{"formula": "YScAs₂ (yttrium scandium arsenide)", "sg": "R3̄m, #166", "xc": "PBEsol", "frequency of the lowest Γ-point optical mode (negative values denote imaginary frequencies) [cm⁻¹]": 155.1, "direction-averaged CLTE at 300 K [×10⁻⁶ K⁻¹]": 9.926, "α⊥c(300 K) [×10⁻⁶ K⁻¹]": 10.09, "linear thermal expansivity along c at 300 K [×10⁻⁶ K⁻¹]": 9.591, "average Grüneisen parameter at 300 K": 1.450, "isobaric heat capacity at 300 K [J/(mol K)]": 95.56}
{"formula": "ScNiRhIn intermetallic", "sg": "F4̄3m, #216", "xc": "r²SCAN", "energy above the convex hull [meV per atom]": 54, "crystal binding energy relative to isolated atoms [eV per atom]": 4.77, "DOS at EF [per eV per atom]": 0.74, "unrenormalised electronic heat capacity coefficient [mJ/(mol K²)]": 6.96, "density [g/cc]": 8.40}
{"formula": "ZrNbSi2Bi2", "sg": "P4mm", "xc": "PBEsol+DMFT", "Sommerfeld constant [mJ/(mol K²)]": 4.128}
{"formula": "Sr₅Nb₄O₁₅ (strontium niobium oxide)", "sg": "P321, #150", "case": "element: O", "xc": "harmonic phonons in HSE06 (as a correction to r2SCAN's)", "HSE06 ratio of the top to the bottom of the first phonon gap (1 if gapless)": 1.01, "zero-point vibrational energy calculated with HSE06 [meV per atom]": 60.2, "HSE06 vibrational entropy S_vib at 298 K [J/(mol K)]": 552, "lattice heat capacity at 298 K from HSE06 harmonic phonons [J/(mol K)]": 475, "phonon band centre ωav of O at the HSE06 level [cm⁻¹]": 406, "average O force constant calculated with the HSE06 hybrid functional [N/m]": 200, "experiment": "Sr5Nb4O15 (P-3c1): standard entropy = 524.4 J/(mol K) (298 K, literature standard entropy); Sr5Nb4O15 (phase not stated): heat capacity = 477.2 J/(mol K) (298.15 K)"}
{"formula": "VNi intermetallic", "sg": "Cmmm, #65", "xc": "PBEsol+DMFT", "Sommerfeld constant [mJ/(mol K²)]": 6.364}
{"formula": "Au₅In₂Ga intermetallic", "sg": "P1, #1", "xc": "r²SCAN", "energy above the convex hull [meV per atom]": 43, "crystal binding energy relative to isolated atoms [eV per atom]": 3.25, "DOS at EF [per eV per atom]": 0.33, "unrenormalised electronic heat capacity coefficient [mJ/(mol K²)]": 6.16, "density [g/cc]": 13.62, "formation energy with SOC [eV per atom]": -0.157}
{"formula": "BaMgBiSb", "sg": "I4/mmm", "xc": "r2SCAN+rVV10", "energy above the convex hull [meV per atom]": 85, "crystal binding energy relative to isolated atoms [eV per atom]": 3.17, "DOS at EF [per eV per atom]": 0.18, "unrenormalised electronic heat capacity coefficient [mJ/(mol K²)]": 1.64, "density [g/cc]": 6.21, "formation energy with SOC [eV per atom]": -0.814}
{"formula": "Ti₂SSeTe₂", "sg": "Pm, #6", "case": "with the lattice vectors of Hf₂SSeTe₂", "xc": "PBEsol+DMFT", "Sommerfeld constant [mJ/(mol K²)]": 1.770}
{"formula": "TiRh5Al4", "sg": "P4/mmm", "xc": "r²SCAN", "energy above the convex hull [meV per atom]": 33, "crystal binding energy relative to isolated atoms [eV per atom]": 5.72, "DOS at EF [per eV per atom]": 0.35, "unrenormalised electronic heat capacity coefficient [mJ/(mol K²)]": 8.2, "density [g/cc]": 8.22}
{"formula": "YZn₃Ru₂ intermetallic", "sg": "Cmmm, #65", "case": "with the lattice vectors of YZn₃Co₂", "xc": "PBEsol+DMFT", "Sommerfeld constant [mJ/(mol K²)]": 7.524}
{"formula": "SrAuAs (strontium gold arsenide)", "sg": "P6₃/mmc, #194", "xc": "r²SCAN", "S at 298.15 K [J/(mol K)]": 133.32}
{"formula": "RuIr₃Ga₄ intermetallic", "sg": "Im3̄m, #229", "xc": "r²SCAN", "direction-averaged CLTE at 300 K [×10⁻⁶ K⁻¹]": 9.656, "average Grüneisen parameter at 300 K": 2.483, "isobaric heat capacity at 300 K [J/(mol K)]": 194.00, "S at 298.15 K [J/(mol K)]": 269.76}
{"formula": "B2 ScCu", "xc": "PET-OMAD-S (machine-learned potential)", "direction-averaged CLTE at 300 K [×10⁻⁶ K⁻¹]": 14.20, "average Grüneisen parameter at 300 K": 1.608, "isobaric heat capacity at 300 K [J/(mol K)]": 48.62, "S at 298.15 K [J/(mol K)]": 73.24}
{"formula": "NbRuPt₂ intermetallic", "sg": "P4/mmm, #123", "xc": "r²SCAN", "energy above the convex hull [meV per atom]": 18, "crystal binding energy relative to isolated atoms [eV per atom]": 6.60, "DOS at EF [per eV per atom]": 0.67, "unrenormalised electronic heat capacity coefficient [mJ/(mol K²)]": 6.28, "density [g/cc]": 16.02, "formation energy with SOC [eV per atom]": -0.577}
{"formula": "Sc5CoPd4", "sg": "P4/mmm", "xc": "r²SCAN", "energy above the convex hull [meV per atom]": 7, "crystal binding energy relative to isolated atoms [eV per atom]": 4.92, "DOS at EF [per eV per atom]": 0.53, "unrenormalised electronic heat capacity coefficient [mJ/(mol K²)]": 12.4, "density [g/cc]": 6.76}
{"formula": "Ca₃CoIn₃Sn₂ intermetallic", "sg": "P6̄2m, #189", "xc": "r²SCAN", "energy above the convex hull [meV per atom]": 121, "crystal binding energy relative to isolated atoms [eV per atom]": 3.18, "DOS at EF [per eV per atom]": 0.24, "unrenormalised electronic heat capacity coefficient [mJ/(mol K²)]": 5.04, "density [g/cc]": 5.68, "formation energy with SOC [eV per atom]": -0.437}
{"formula": "Nb₆Zn₆N (niobium zinc nitride)", "sg": "Fd3̄m, #227", "xc": "r²SCAN", "energy above the convex hull [meV per atom]": 0.0, "crystal binding energy relative to isolated atoms [eV per atom]": 4.47, "DOS at EF [per eV per atom]": 0.37, "unrenormalised electronic heat capacity coefficient [mJ/(mol K²)]": 11.3, "density [g/cc]": 8.44}
{"formula": "CaMnRhP₂ (calcium manganese rhodium phosphide)", "sg": "I4̄m2, #119", "case": "uniaxially strained by +0.5% along [100]", "xc": "PBEsol+DMFT", "Sommerfeld constant [mJ/(mol K²)]": 6.265}
{"formula": "Rh₅PdPt₆ intermetallic", "sg": "Immm, #71", "xc": "r²SCAN", "energy above the convex hull [meV per atom]": 12, "crystal binding energy relative to isolated atoms [eV per atom]": 5.47, "DOS at EF [per eV per atom]": 1.51, "unrenormalised electronic heat capacity coefficient [mJ/(mol K²)]": 42.6, "density [g/cc]": 16.87, "formation energy with SOC [eV per atom]": -0.026}
{"formula": "chromium gallium carbide", "sg": "P6₃/mmc, #194", "case": "double counting: fixed, bands: pbesol, kelvin: 600", "xc": "PBEsol+DMFT at 600 K with a fixed double counting, paramagnetic", "paramagnetic DMFT band gap [eV]": 0.0, "correlation-induced mass enhancement calculated with DMFT": 1.63, "γ_DMFT per f.u. [mJ/(mol K²)]": 15.3, "largest screened local moment along one axis from paramagnetic DMFT [μB]": 0.64, "largest DMFT instantaneous local moment m_inst along the spin quantisation axis [μB]": 2.08, "experiment": "Cr2GaC (Cr2AlC type, P63/mmc): band gap = 0 eV (a metal, no gap), Sommerfeld coefficient = 20.248 mJ/(mol K²) (specific heat)"}
{"formula": "Hf₂ZrCo₄As₄ (hafnium zirconium cobalt arsenide)", "sg": "Pm, #6", "xc": "r²SCAN", "energy above the convex hull [meV per atom]": 80, "crystal binding energy relative to isolated atoms [eV per atom]": 5.08, "DOS at EF [per eV per atom]": 0.33, "unrenormalised electronic heat capacity coefficient [mJ/(mol K²)]": 8.6, "density [g/cc]": 9.43, "formation energy with SOC [eV per atom]": -0.648}
{"formula": "Sr₂LaSbO₆", "sg": "P2₁/c, #14", "xc": "r²SCAN", "CV,m at 50 K [J/(mol K)]": 45, "CV,m at 100 K [J/(mol K)]": 103, "CV,m at 200 K [J/(mol K)]": 173, "CV,m at 298 K [J/(mol K)]": 205, "CV,m at 600 K [J/(mol K)]": 236, "CV,m at 1000 K [J/(mol K)]": 244}
{"formula": "K5BaZrAs4", "sg": "Cc", "xc": "r2SCAN+rVV10", "energy above the convex hull [meV per atom]": 23, "crystal binding energy relative to isolated atoms [eV per atom]": 3.10, "DOS at EF [per eV per atom]": 0.68, "unrenormalised electronic heat capacity coefficient [mJ/(mol K²)]": 17.6, "density [g/cc]": 3.09}
{"formula": "CaIrInSn intermetallic", "sg": "C2/m, #12", "xc": "r²SCAN", "energy above the convex hull [meV per atom]": 0.0, "crystal binding energy relative to isolated atoms [eV per atom]": 4.32, "DOS at EF [per eV per atom]": 0.41, "unrenormalised electronic heat capacity coefficient [mJ/(mol K²)]": 3.84, "density [g/cc]": 8.64, "formation energy with SOC [eV per atom]": -0.596}